{"formula": "Y₆Sb₂AsTe₃", "sg": "P1̄", "xc": "WC", "density of states within about 0.4 eV of the Fermi level [states/eV per atom]": 0.372}
{"formula": "Zn₇Pt", "sg": "Fm3̄m", "case": "neutral Zn-on-Pt antisite defect (ZnPt), supercell of 32 atoms", "xc": "HSE06", "density of states within about 0.4 eV of the Fermi level [states/eV per atom]": 0.258}
{"formula": "Zr4GaB", "sg": "P4/mcc", "xc": "HSE06", "density of states within about 0.4 eV of the Fermi level [states/eV per atom]": 0.780}
{"formula": "ordered Co₂FeAl₀.₅Ga₀.₅", "sg": "Pmmn", "case": "superlattice, 2/2 stacking", "xc": "LDA", "density of states within about 0.4 eV of the Fermi level [states/eV per atom]": 0.662, "spin polarisation near the Fermi level [%]": -33.39, "shear modulus (Hill average) [GPa]": 104.5, "Young's modulus (Hill average) [GPa]": 272.4, "largest spin moment on one atom [μB]": 2.658, "magnetocrystalline anisotropy (positive for an easy axis) [meV/atom]": 0.000}
{"formula": "AlIn₂N₂As", "sg": "P3m1", "case": "neutral vacancy on the In sublattice (VIn) (4-fold site), supercell of 24 atoms", "xc": "GGA-PBEsol", "density of states within about 0.4 eV of the Fermi level [states/eV per atom]": 0.370}
{"formula": "tungsten digermanide", "sg": "I4/mmm", "xc": "HSE06", "density of states within about 0.4 eV of the Fermi level [states/eV per atom]": 0.147}
{"formula": "VFeNiZn3", "sg": "I4/mmm", "xc": "r²SCAN", "remark": "doubtful", "density of states within about 0.4 eV of the Fermi level [states/eV per atom]": 0.620, "spin polarisation near the Fermi level [%]": -35.73, "largest spin moment on one atom [μB]": 2.800, "energy of mixing from VNi2Zn3 and VFe2Zn3 in the P4/mmm structure [meV/atom]": 22.05}
{"formula": "CuZr₂Ge₄", "sg": "Cmcm", "xc": "HISS", "density of states within about 0.4 eV of the Fermi level [states/eV per atom]": 0.222}
{"formula": "Cu₄BaSe₃", "sg": "Cmcm", "case": "(100) in-plane biaxial strain of +3%, no out-of-plane cell relaxation", "xc": "GGA-PBEsol", "density of states within about 0.4 eV of the Fermi level [states/eV per atom]": 0.101, "energy relative to the unstrained cell [meV/atom]": 13.38, "mean in-plane stress, positive in tension [GPa]": 3.509}
{"formula": "CaYZn4", "sg": "Immm", "xc": "HSE06", "density of states within about 0.4 eV of the Fermi level [states/eV per atom]": 0.489}
{"formula": "HfIn2N2", "sg": "Pm", "xc": "rVV10", "density of states within about 0.4 eV of the Fermi level [states/eV per atom]": 0.314, "highest zone-centre vibration of the computed cell [cm⁻¹]": 621.3}
{"formula": "W₃NbSe₅Te₃", "sg": "P3m1", "case": "neutral interstitial W (Wᵢ), supercell of 36 atoms", "xc": "vdW-DF", "density of states within about 0.4 eV of the Fermi level [states/eV per atom]": 0.185}
{"formula": "ordered Ta₀.₅Nb₀.₅PtS₃Se", "sg": "Cm", "case": "biaxial ε_∥ = -3%, (001) plane", "xc": "rMS-RPBEl", "density of states within about 0.4 eV of the Fermi level [states/eV per atom]": 0.371}
{"formula": "InPd₉Sb₂", "sg": "P3̄m1", "xc": "GGA-PBEsol", "density of states within about 0.4 eV of the Fermi level [states/eV per atom]": 0.379}
{"formula": "Al₅Ni", "sg": "I4/mcm", "xc": "HSE06", "density of states within about 0.4 eV of the Fermi level [states/eV per atom]": 0.231}
{"formula": "SiSb4Se7", "sg": "P-3m1", "case": "on the lattice of SiSb4Te7", "xc": "vdW-DF3-opt2", "density of states within about 0.4 eV of the Fermi level [states/eV per atom]": 0.332}
{"formula": "Cu2GeTe3", "sg": "Cc", "xc": "GAM", "density of states within about 0.4 eV of the Fermi level [states/eV per atom]": 0.211}
{"formula": "ReRh2Al3", "sg": "P4/mmm", "xc": "revTPSS", "density of states within about 0.4 eV of the Fermi level [states/eV per atom]": 0.533}
{"formula": "TaW2MoSe8", "sg": "P-6m2", "case": "neutral Li interstitial, 36-atom cell", "xc": "rVV10", "density of states within about 0.4 eV of the Fermi level [states/eV per atom]": 0.383}
{"formula": "niobium disulfide", "sg": "Cm", "xc": "optPBE-vdW", "density of states within about 0.4 eV of the Fermi level [states/eV per atom]": 0.723, "highest zone-centre vibration of the computed cell [cm⁻¹]": 374.0}
{"formula": "tantalum disulfide", "sg": "R3̄m", "xc": "BEEF-vdW", "density of states within about 0.4 eV of the Fermi level [states/eV per atom]": 0.455}
{"formula": "Ni₂Si₃", "sg": "P6₃/mmc", "case": "Pt dopant on a Ni site (PtNi), 1-in-12 replacement", "xc": "BLYP", "density of states within about 0.4 eV of the Fermi level [states/eV per atom]": 0.274}
{"formula": "YCaS₂", "sg": "P6₃/mmc", "case": "Zr dopant on a Ca site (ZrCa), 1-in-8 replacement", "xc": "optB86b-vdW", "remark": "doubtful: the average over energy may be far from the value at the Fermi level itself, and can even change the other way", "density of states within about 0.4 eV of the Fermi level [states/eV per atom]": 0.370}
{"formula": "vanadyl molybdate", "sg": "P4/n", "xc": "GGA-PBEsol", "density of states within about 0.4 eV of the Fermi level [states/eV per atom]": 0.289, "spin polarisation near the Fermi level [%]": 11.08, "largest spin moment on one atom [μB]": 0.161, "measured": "ordered moment 0.41 μB (for V, 2 K, neutron powder diffraction)"}